DFT results

According to r²SCAN+U, VP2O7 in P21/c has an atomic volume of 13 Å3/atom. In experiments on VP2O7 (P21), the volume is 12.38 Å³/atom (diffraction).
At the r²SCAN+rVV10 level, a P2Cl4(111) slab in P-1 shows a surface energy per unit area of 0.1 J m-2.
At the DFT (r2SCAN) level, NaAg2AcF8 in I422 shows an electric field gradient Vzz at Na of 0.005 ×10²¹ V/m², an electric field gradient asymmetry η at the sodium nucleus of 0.00, a magnitude of the Na quadrupole coupling constant of 0.013 MHz, a frequency of the uppermost Na NQR line of 0.006 MHz, an electric field gradient Vzz at Ag of -10.2 ×10²¹ V/m² and an electric field gradient asymmetry η at the silver nucleus of 0.17.
At the DFT (r2SCAN) level, Ca2Sn3O8 in P63mc (at 600 K) shows a κL of 3.2 W/mK, a lattice thermal conductivity without isotope scattering of 3.2 W/mK, a κph with boundary scattering for 100 nm grains of 2.5 W/mK, a lattice thermal diffusivity (D_lat) of 1.2 mm²/s, a constant-volume volumetric heat capacity ρc_v of 2.72 MJ/(m³ K) and a heat-capacity-weighted anharmonic linewidth (% of frequency) of 3.4.
According to r²SCAN+rVV10, ordered Rb0.5Na2.5P in Immm has a mean Bader effective charge QB of Rb of 0.73 e, a mean Bader effective charge QB of Na of 0.75 e and a mean Bader effective charge QB of P of -2.24 e.
At the DFT (r2SCAN) level, LiCuSnO4 in C2/m shows an O 2p orbital occupancy per atom of 5.0 and an O 2p-band center vs. VBM (occupied states) of -2.82 eV.
According to r²SCAN+U and HSE06, FeZrSbO6 in P312 has a piezoelectric stress coefficient e33 maximized over crystal orientation of 0.01 C m⁻², a maximum longitudinal piezoelectric strain constant of 0.0 pC/N, a max. shear d coefficient of 0.1 pC/N, an absolute value of the hydrostatic piezoelectric modulus dh of 0.0 pC/N, a maximum longitudinal piezoelectric voltage coefficient g33* of 0.1 mV m/N and a highest electromechanical coupling constant K² (thickness mode) of 0.0 %.
At the DFT (r2SCAN) level, MgGeAs2 in I-42d shows a wavenumber of the most intense Raman band of 110 1/cm, a percentage share of the strongest Raman line in the spectrum's area of 25, a scattering efficiency of the strongest Raman-active phonon of 2200 ×10⁻⁹ per cm per sr, a Raman scattering efficiency integrated over the whole spectrum of 8600 ×10⁻⁹ per cm per sr and an average high-frequency dielectric constant ε∞ of 10.03.
At the BEEF-vdW level, In3Ge in I4/mmm shows an atomic volume of 26 Å3/atom.
At the hybrid DFT (HSE06) level, YIn15N16 in I-43m shows a theoretical fundamental gap including spin–orbit effects of 0.80 eV.
According to DFT (r2SCAN), BaSc2O4 in Pnma has a band-gap shift per unit pressure of 1.5 meV/GPa, a theoretical band-gap deformation potential dE_g/d ln V of -0.21 eV, a theoretical logarithmic volume derivative of the minimum direct bandgap of -0.21 eV and a bulk modulus (K) of 146 GPa.
At the DFT-PBEsol level, SrMg2PtSi in I4mm shows a density of electronic states g(E) within roughly 0.2 eV on either side of the Fermi level of 0.428 states/eV per atom, a Voigt–Reuss–Hill shear modulus of 30.24 GPa, a polycrystalline Young's modulus (Hill) of 78.31 GPa, an elastic modulus C11 of 103.0 GPa, an elastic modulus C12 of 28.33 GPa and an elastic modulus C13 of 51.63 GPa.
According to DFT (r2SCAN), Nb4Mn6NiBe in P-3m1 has a D_calc of 7.58 g/cm³, a cohesive energy per atom of 4.54 eV/atom and a total DOS at the Fermi energy of 0.704 per eV per atom.
According to DFT (r2SCAN), Cs3GdSb2O6 in P-3m1 (at 300 K) has a median phonon group velocity (heat-carrying modes, minimum-κ direction) of 1.2 km/s and a κ-weighted median phonon lifetime for transport along the least conductive direction of 17 ps.
According to r²SCAN+U, a Li3Ni2RuO6(100) slab in Fddd has a surface ionization energy of 5.2 eV.
According to G0W0 with spin-orbit coupling, LiInAs2O7 in C2 has a theoretical band gap Eg of 5.8 eV.